DFT results

GdTaO4 (space group P2/c)
functional: r²SCAN
magnetic moment per atom: 0.00 Bohr magnetons per atom
expt.: GdTaO4 (C2/c): saturation moment per atom 1.147 μB (powder, saturating magnetisation at 2 K and 9 T)